According to HSE06, orthorhombic KBeCrTe3 (Cmcm) has a theoretical electronic band gap of 0.00 eV.
According to HSE06, monoclinic Li4ScCrO6 (C2) has a theoretical electronic band gap of 2.26 eV.
At the HSEsol level, hexagonal Fe6BSi2 (P-62m) shows a theoretical electronic band gap of 0.00 eV.
According to HSE06, tavorite-type lithium iron sulfate fluoride has a theoretical electronic band gap of 4.18 eV.
At the r2SCAN0 level, cotunnite-type barium dibromide shows a theoretical electronic band gap of 6.44 eV.
At the r2SCAN+rVV10 level, monoclinic Rb3ScSb2Te6 (C2/m) shows a theoretical electronic band gap of 1.48 eV.
According to HSE06, monoclinic SrLaAgTe3 (P21/m) has a theoretical electronic band gap of 1.30 eV.
At the GW (G₀W₀@r2SCAN) level, tetragonal Al2Te3 (dialuminum tritelluride) (I41md) shows a theoretical electronic band gap of 2.94 eV. When Al2Te3 (phase not stated) is measured, the band gap is 2.4 eV.
According to HSE06, Gd8Lu7VO24 (P-1) has a theoretical electronic band gap of 3.24 eV.
According to HSE06, double perovskite Ba2YSbO6 (Fm-3m) has a theoretical electronic band gap of 5.83 eV.
At the HSE06 level, orthorhombic Cu2O(NO3)F (Fdd2) shows a theoretical electronic band gap of 3.65 eV.
At the HSE06 level, tetragonal Ba3In2O6 (I4/mmm) (+1.5% [100] uniaxial strain, lateral dimensions fixed) shows a theoretical electronic band gap of 2.05 eV. As measured, unstrained Ba3In2O6 (tetragonal, I4/mmm) has a band gap of 2.8 eV (powder).
At the HSE06 level, orthorhombic Rb2Mo2O7 (rubidium dimolybdate) (Ama2) shows a theoretical electronic band gap of 4.84 eV.
At the HSE06 level, triclinic Sr4ZrN4 (P-1) shows a theoretical electronic band gap of 1.76 eV.
At the optB88-vdW level, orthorhombic Mg2Ru3In (Cmmm) shows a theoretical electronic band gap of 0.00 eV.
According to HSE06, trigonal SnTaNbO6 (P-31c) has a theoretical electronic band gap of 2.40 eV.
At the HSE06 level, tetragonal LaNi2SnP (P4/nmm) shows a theoretical electronic band gap of 0.00 eV.
According to HSE06, orthorhombic CuCdGeO4 (Pnma) has a theoretical electronic band gap of 3.07 eV.
At the optB88-vdW level, SrMg2InGe (I4mm) (at 4.5 GPa) shows a theoretical electronic band gap of 0.00 eV.
At the DD-RSH-CAM level, trigonal CaMgAl4C4 (P-3m1) shows a theoretical electronic band gap of 1.79 eV.
At the r2SCAN+rVV10 level, monoclinic Cs3DyY2Se6 (C2/m) (remark: 4f levels left out) shows a theoretical electronic band gap of 2.12 eV.
At the HSE06 level, Pb5S2I6 (C2/m) shows a theoretical electronic band gap of 2.45 eV. In the lab, it shows an optical gap of 2.0 eV (approximate value, reflection spectra).
At the HSE06 level, monoclinic C2H6O2N4 (P21/c) shows a theoretical electronic band gap of 4.54 eV.
According to HSE06, monoclinic Rb2Be(SO4)2·2H2O (P21/c) has a theoretical electronic band gap of 6.99 eV.
According to r2SCAN, orthorhombic Sc6Cu5Al (Cmmm) has a theoretical electronic band gap of 0.00 eV.
At the GW (G₀W₀@r2SCAN) level, tetragonal RbK2ReO4 (I-4) shows a theoretical electronic band gap of 4.83 eV.
According to sX-LDA, tetragonal BaMg2Bi2 (I4/mmm) has a theoretical electronic band gap of 0.26 eV.
According to HSE06, orthorhombic RaErAgTe3 (Cmcm) (remark: 4f levels left out) has a theoretical electronic band gap of 1.39 eV.
According to HLE17, HgCl2 (Pnma) (+3% biaxial strain in the (100) plane) has a theoretical electronic band gap of 3.66 eV. As measured, unstrained HgCl2 (Pnma) has a band gap of 4.4 eV.
According to HSE12s, orthorhombic ZrZnInAl (Pmmm) has a theoretical electronic band gap of 0.00 eV.
According to HSE06, monoclinic CsPO3 (caesium metaphosphate) (P21/c) has a theoretical electronic band gap of 7.12 eV.
At the SOGGA level, a two-dimensional structure of Mn2SSe2 (bilayer, 0° twist, Se atop Se) shows a theoretical electronic band gap of 0.00 eV.